[r2SCAN meta-GGA] Ag2Mn2TiSe6 (P-31m): length of lattice vector a = 6.455 Å, length of lattice vector c = 6.499 Å, density = 5.999 g/cm³, mean nearest-neighbour distance = 2.621 Å, average distance between Ag and its 6 nearest neighbours = 2.815 Å
[r2SCAN shifted to the HSE06 gap+SOC] tungsten(IV) selenide (WSe2) (P-6m2): refractive index for 589 nm light polarised normal to the c axis = 4.19, nc(589 nm) = 2.94; vs observed: WSe2 (P63/mmc): refractive index 3.99 (at 1550 nm, in the basal plane, spectroscopic ellipsometry), refractive index 4.5
[r2SCAN meta-GGA] NaCuTe (P4/nmm) (remark: has imaginary modes): most negative phonon frequency = -31 cm-1, highest lattice vibrational frequency = 183 cm-1, highest LO phonon frequency at Γ = 182 cm-1
[r2SCAN+rVV10] rhombohedral Ba3W2O9(11-20)/tetragonal GeO2(100) stack: ideal work of separation = 0.378 J/m2, d_min (film–substrate) = 3.04 Å, interface dipole potential step ΔV = -1.35 eV
[r2SCAN+SOC] scheelite-type samarium orthoarsenate, n-type carriers: Seebeck coefficient S at T = 900 K and doping concentration 1e+18 cm⁻³ = -737 uV/K, Seebeck coefficient S at T = 900 K and doping concentration 1e+19 cm⁻³ = -540 uV/K, Seebeck coefficient S at T = 900 K and doping concentration 1e+20 cm⁻³ = -348 uV/K, Seebeck coefficient S at T = 900 K and doping concentration 1e+21 cm⁻³ = -175 uV/K
[r2SCAN+rVV10] cubic KMgF3(100)/rhombohedral LiCoO2(10-14) stack: ideal work of separation = 1.67 J/m2, d_min (film–substrate) = 2.01 Å, interface dipole potential step ΔV = -0.731 eV
[r2SCAN meta-GGA] YMgGaGe2 (P3m1): ε2^inter(0.5 eV) = 11, ε2^inter(0.75 eV) = 10, ε2^inter(1 eV) = 19, ε2^inter(1.25 eV) = 22, ε2^inter(1.5 eV) = 23, ε2^inter(2 eV) = 19
[r2SCAN+rVV10 shifted to the HSE06 gap] RbYSeS (P63mc): refractive index for 589 nm light polarised normal to the c axis = 2.34, nc(589 nm) = 2.23
[r2SCAN meta-GGA] SrMnFeAs2 (I-4m2): n(As 4p) per atom summed over filled states = 4.4, mean energy of the filled arsenic 4p states measured from the Fermi level = -3.20 eV
[r2SCAN meta-GGA] Ti7SiN8 (Fm-3m), temperature: 300 K: ω at 50% κph accumulation = 91 cm-1, ω at 90% κph accumulation = 172 cm-1
[r2SCAN meta-GGA] Pd2Al (Pnma) (remark: without LO-TO splitting): highest-frequency Γ mode without LO–TO splitting = 310 cm-1
[r2SCAN+rVV10] Sn2IrO6 (Pnnm): volume per atom = 11.6 Å³ per atom
[r2SCAN+rVV10] As4Se2S3 (C2/c): relative change in cell parameter a (%) for a relative volume change of 1% = 0.24, relative change in lattice constant b (%) for a volume expansion of 1% = 0.38, percent expansion of the c axis for 1% volume expansion = 0.32
[r2SCAN+rVV10] hexagonal Nb4AlC3(0001)/orthorhombic ZrTe5(010) stack: ideal work of separation = 1.99 J/m2, d_min (film–substrate) = 2.71 Å, contact potential difference Φ(Nb4AlC3) − Φ(ZrTe5) = 0.166 eV
[HSE06 hybrid DFT] strontium oxyorthosilicate (Sr3SiO5) (P4/ncc): computed band gap = 5.56 eV
[r2SCAN meta-GGA] Zr6RuZn5 (Cmmm): ε2^inter(3 eV) = 14, ε2^inter(5 eV) = 7.5
[r2SCAN shifted to the HSE06 gap+SOC] BiSF (Pnma): real part of the refractive index for E ∥ a at 589 nm = 3.48, b-axis refractive index at 589 nm = 3.46, nc(589 nm) = 3.35
[HSE06 hybrid DFT] CuGaOS (P21/c), vacancy on the O sublattice: E(1−/0) - E_VBM = 1.27 eV, E_CBM - E(1−/0) = 0.07 eV
[r2SCAN+rVV10] Pnma Pd3B(001) on P-4m2 CdZnTe2(100) [zincblende (110)]: d_min (film–substrate) = 2.57 Å, interface dipole potential step ΔV = 0.40 eV
[r2SCAN meta-GGA] SmNiIn (P-62m): first-neighbor distance r(Ni–In) = 2.68 Å, first-neighbor distance r(Sm–Ni) = 2.97 Å
[r2SCAN+SOC] C12H14Cl2N2Zn (C2/c): SOC-induced valence-band spin splitting = 0.00 meV, spin-splitting parameter α of the valence band = 0.00 eV Å, conduction-band spin splitting = 0.00 meV, CB spin-splitting coefficient α = 0.00 eV Å
[r2SCAN+rVV10] hexagonal PtSb(10-10)/B1 NaH(100) stack, lattice match 2 (remark: this method failed a lab check: work of separation): ideal work of separation = 0.309 J/m2
[r2SCAN+rVV10] Rb8Au3Br4Cl (R-3m): principal EFG component Vzz at the Cl site = 0.092 ×10²¹ V/m², electric field gradient asymmetry η at the chlorine nucleus = 0.00, absolute value of eQV_zz/h at the chlorine nucleus = 0.181 MHz, highest zero-field quadrupole resonance frequency of the Cl nuclei = 0.091 MHz
[r2SCAN+SOC] ScNbCo2Bi2 (Pmn21) (remark: The undoped crystal's own electrons and holes change the coefficient by 10 μV/K or more up to 10¹⁹ per cm³ at 900 K, and the second set's often at heavier doping and lower temperature too. Those values hang on the gap, and on giving electrons and holes the same relaxation time. HSE06 gives these bands a gap of 1.01 eV): undoped electrical conductivity over relaxation time at 600 K = 0.0026 ×10¹⁸ per Ω m s, undoped electrical conductivity over relaxation time at 900 K = 0.070 ×10¹⁸ per Ω m s
[r2SCAN with HSE06 band edges] Sr3W2O9 (C2/c), vacancy on the O sublattice, frac. coords [0.16, 0.01, 0.41], Wyckoff symbol 8f (remark: further charges may be stable): spectral width of the emission at room temperature (h⁺ capture, initial q = +1) = 0.72 eV
[r2SCAN meta-GGA] yttrium indate (YInO3) (P63/mmc): length of lattice vector a = 3.642 Å, length of lattice vector c = 12.35 Å, density = 5.893 g/cm³, mean nearest-neighbour distance = 2.150 Å, average distance between Y and its 6 nearest neighbours = 2.317 Å
[r2SCAN meta-GGA] Ga2Al2GeO8 (C2/m): principal EFG component Vzz at the Ga site = 3.82 ×10²¹ V/m², electric field gradient asymmetry η at the gallium nucleus = 0.91, absolute value of eQV_zz/h at the gallium nucleus = 15.8 MHz, highest zero-field quadrupole resonance frequency of the Ga nuclei = 8.92 MHz, principal EFG component Vzz at the Al site = 0.90 ×10²¹ V/m², electric field gradient asymmetry η at the aluminum nucleus = 0.90
[r2SCAN and r2SCAN+rVV10] barium zirconium trisulfide (BaZrS3) (Pm-3m): high-frequency relative permittivity = 8.58, vibrational part of the static dielectric constant = 220, optical refractive index = 2.93, birefringence δ = 0.000, reflectivity below the band gap = 0.241, electronic polarisability = 21.6 Å³ per formula unit
[r2SCAN meta-GGA] TaNb2C2 (R-3m): N_5d(EF) of Ta in states/(eV·Ta atom) = 0.22, N_4d(EF) of Nb in states/(eV·Nb atom) = 0.51, N_2p(EF) of C in states/(eV·C atom) = 0.14
[r2SCAN with HSE06's shift] a-La13.9Hf8.9Si8.6Zr4.3O64.3 (remark: a learned potential made the glass): computed Tauc band gap = 5.657 eV, real part of the refractive index at 633 nm = 1.946
[r2SCAN+D3(BJ)] FeCl2F6 (R-3), under an applied pressure of 3 GPa: net magnetic moment μ = 0.22 μ_B/atom
[WC] ordered Sr0.5Ca0.5N2 (C2), uniaxial strain ∥ [010]: -1%: computed band gap = 0.00 eV